Simulation summary

At the r²SCAN+rVV10 level, F4 H1 In1 [C2/c] shows a hole effective mass along a of 1.3 m₀ and a hole effective mass mh* normal to the (001) plane of 29 m₀. According to HSE06, LaAlWO6 [P312] has a length of lattice vector a of 5.060 Å, a unit-cell parameter c of 5.184 Å, a theoretical density of 6.440 g/cc and an average nearest-neighbor distance of 1.966 Å. At the r²SCAN level, Al1 Ni1 Pd1 Zr1 [P63mc] shows a ħω_p (intraband, unscreened) of 4.47 eV, a smallest principal value of unscreened ħω_p of 3.77 eV, an energy of the lowest-lying plasmon of 14.08 eV, a solar energy absorption of an opaque layer of 48 %, a visible light transmission (VLT) through a 10 nm film of 26 % and a spectral width of the indefinite-permittivity range of 0.00 eV. According to r²SCAN, HgZn3S4 [Pmn21] (remark: signs depend on the cell's orientation) has an ionic contribution to the clamped EO tensor element r33 of -1.60 pm/V, an ionic contribution to the clamped EO tensor element r13 of 1.09 pm/V, an ionic contribution to the clamped EO tensor element r51 of 0.92 pm/V, an ionic contribution to the clamped EO tensor element r23 of 0.94 pm/V and an ionic contribution to the clamped EO tensor element r42 of 0.83 pm/V. According to HSE06+D3, cadmium polonide [F-43m] has an atomic volume of 36 A^3/atom. As measured, CdPo (F-43m) has a volume of 37.01 Å³/atom (diffraction). According to r²SCAN+rVV10, GeTe(100) [Fm-3m] deposited on Th3P4(100) [I-43d] has a separation work of 0.94 J m-2, a shortest nearest-neighbor distance across the interface of 2.42 Å and a dipole potential step across the interface of 0.66 eV. At the r²SCAN level, the (1 0 0) face of Ir1 Ni1 Sb2 Sr1 [P4/nmm] (11.4 Å film) shows an E_vac − EF of 4.0 eV. According to r²SCAN, Hf2NbB2 [P4/mbm] has a shortest B–B distance of 1.84 Å, a minimum hafnium–boron bond distance d_min of 2.54 Å and a minimum niobium–boron bond distance d_min of 2.63 Å.